Computed values

Y2Ru2Zn (Immm), +3.6% shear strain between [010] and [100] by PBEsol+DMFT => electronic heat capacity coefficient γ 13.145 mJ/(mol K²)
Zr6CrSb2 (P-62m) by PBEsol+DMFT => electronic heat capacity coefficient γ 17.928 mJ/(mol K²)
Ti4Fe3Rh (P4/mmm, No. 123) by PBEsol+DMFT => electronic heat capacity coefficient γ 20.992 mJ/(mol K²)
ScTa2Ru (Immm) by PBEsol+DMFT => electronic heat capacity coefficient γ 6.996 mJ/(mol K²)
Ni8Al (I4/mmm, No. 139) by PBEsol+DMFT => electronic heat capacity coefficient γ 81.432 mJ/(mol K²)
Cr6SnP (Pm-3, No. 200) by PBEsol+DMFT => electronic heat capacity coefficient γ 19.920 mJ/(mol K²)
RuCo3Cu (R3m), (11-20) surface, 6.3 Å film by PBEsol+DMFT => electronic heat capacity coefficient γ 87.90 mJ/(mol K²)
B20-type MnGe, +3% axial strain in the [001] direction by PBEsol+DMFT => electronic heat capacity coefficient γ 21.20 mJ/(mol K²) [expt.: unstrained MnGe (P213): Sommerfeld coefficient = 16 mJ/(mol K²)]
LiScPdGe (P-43m) by PBEsol+DMFT => electronic heat capacity coefficient γ 5.636 mJ/(mol K²)
MoRuIr6Co4 (P-1, No. 2) by PBEsol+DMFT => electronic heat capacity coefficient γ 44.64 mJ/(mol K²)
Mg6NiPtPd4 (I4/mmm), +0.8% uniaxial strain along [001] by PBEsol+DMFT => electronic heat capacity coefficient γ 8.94 mJ/(mol K²)
Sc3TiAu4 (P4/mmm, No. 123), cell parameters taken from Sc3TiIr4 by PBEsol+DMFT => electronic heat capacity coefficient γ 18.016 mJ/(mol K²)